With r²SCAN, we obtain for Ta4C3N [Pm-3m] an atomic volume of 11.0 A^3/atom.

With r²SCANh, we obtain for PbTa4O11 [P2/c] an atomic volume of 12.6 A^3/atom. In experiments on PbTa4O11 (R3), the volume is 12.94 Å³/atom (diffraction).